Computed values

When α-tin(II) sulfide (#62) (at 1.5 GPa) is calculated with PET-OMAD-S (machine-learned potential), the G_VRH is 28.67 GPa, the polycrystalline Young's modulus (Hill) is 72.34 GPa, the polycrystalline Poisson's ratio ν (Hill average) is 0.261, the longitudinal sound velocity v_l (polycrystalline) is 3.987 km/s, the transverse elastic wave velocity in the polycrystal is 2.266 km/s and the θ_D from the mean sound velocity is 266.0 K. Experiment gives SnS (Pnma) at ambient pressure a shear modulus of 14.5 GPa (ultrasonic pulse echo), a Young's modulus of 39.6 GPa (ultrasonic pulse echo), a Poisson's ratio of 0.251 (polycrystal, 97% dense, ultrasonic longitudinal and transverse speeds), a longitudinal speed of sound of 3715 m/s (ultrasonic pulse echo) and a transverse speed of sound of 1701 m/s (ultrasonic pulse echo). Experiment gives SnS (orthorhombic, Pnma) at ambient pressure a Debye temperature of 270 K (80 K).

When Ca2CoTiO6 (P21/c) is calculated with r²SCAN+U, the Néel temperature is 4.1 K, the mean-field transition temperature T_MF is 5.2 K, the paramagnetic Curie temperature θ_p is -5.9 K, the spin wave (SW) bandwidth W_SW is 3.3 meV, the largest spin-wave velocity is 2.2 km/s and the magnon velocity (minimum) is 1.2 km/s.

When neutral V_Y in yttrium bismuth oxide (YBiO₄) (#15) (yttrium-rich environment) is calculated with r2SCAN meta-GGA, the formation energy of the unrelaxed defect is 16.88 eV and the total moment difference (final − initial) is 1 μB.

We ran r²SCAN+rVV10 on SrNb₄O₆(001)/BaO(100) and found that its shortest distance across the interface is 2.20 Å and its interface dipole is 2.35 eV.

When TaNb3S6 (P6322) is calculated with HSE06 hybrid DFT, the computed band gap is 0.64 eV.

When electrons as charge carriers in mercury tin sulfide (HgSnS) (#63) is calculated with HSE06 + spin-orbit coupling, the thermoelectric power (TEP) at 900 K with doping of 1e+18 per cubic centimetre is -16 μV/K, the thermoelectric power (TEP) at 900 K with doping of 1e+19 per cubic centimetre is -17 μV/K, the thermoelectric power (TEP) at 900 K with doping of 1e+20 per cubic centimetre is -26 μV/K and the thermoelectric power (TEP) at 900 K with doping of 1e+21 per cubic centimetre is -38 μV/K.

When intermetallic VCu (#221) is calculated with HSE12, the density of states within about 0.2 eV of the Fermi energy is 0.268 states/eV per atom and the average Fermi velocity is 2.537 10⁵ m/s.

When manganese titanium selenide (MnTiSe₄) (#12) is calculated with r²SCAN+rVV10, the stiffness matrix element C46 is -13.1 GPa.